Simulation summary

crystal, space group, system, method, result, experiment
PbMgF₄, Cmcm, -, HSE06, calculated min. direct gap 6.633 eV, -
RbBrF₆, R3̄m, -, DD-RSH-CAM, calculated min. direct gap 8.139 eV, -
LaVO₄, I4₁/a, "(0 0 1) slab, 11.9 Å film", mTASK, calculated min. direct gap 4.048 eV, -
GaAl2P2Sb, I-4m2, at 1 GPa, DD-RSH-CAM, calculated min. direct gap 1.728 eV, -
Se₂S, P2₁, at 8 GPa, HSE06+D3, calculated min. direct gap 1.974 eV; harmonic mean of the directional hole effective masses 0.657 m_0, -
AlB₂N₃, Cmc2₁, +1% biaxial strain in the (001) plane, GGA-PBEsol, calculated min. direct gap 4.145 eV, -
RbAuICl, R3m, -, LDA, calculated min. direct gap 3.133 eV, -
MgTe, F-43m, +6.75% shear strain between [001] and [110], GGA-PBEsol, calculated min. direct gap 2.091 eV, unstrained MgTe (F-43m): band gap = 3.67 eV (2 K)
hcp Ar, P6₃/mmc, at 1 GPa, r2SCAN+D3(BJ), calculated min. direct gap 9.780 eV, Ar (Fm-3m) at ambient pressure: band gap = 14.16 eV (limit of the j=3/2 exciton series)
Na₃AuS₂, R3̄c, -, DD-r2SCANH, calculated min. direct gap 4.904 eV, -
Ag₂SiSe₃, P2₁/c, -3.6% uniaxial strain along [010], r2SCAN50, calculated min. direct gap 4.492 eV, -
Mg₂KGaS₄, I4̄2m, on the lattice of Mg2AgGaS4, HSE06, calculated min. direct gap 4.313 eV, -
PdSiSe, Pca2₁, on the lattice of PdSiS, HSE12, calculated min. direct gap 1.453 eV, -
MgLuNO, Pmma, -, HSE06, calculated min. direct gap 2.478 eV, -
cubic BN, -, +3% shear strain between [110] and [001], GGA-PBEsol, calculated min. direct gap 8.234 eV, "BN (hexagonal layered, P63/mmc): smallest direct gap = 6.36 eV (film, 300 K, photocurrent excitation spectroscopy)"
HfPtO₄, I4₁md, on the lattice of GePtO4, HSEsol, calculated min. direct gap 3.427 eV, -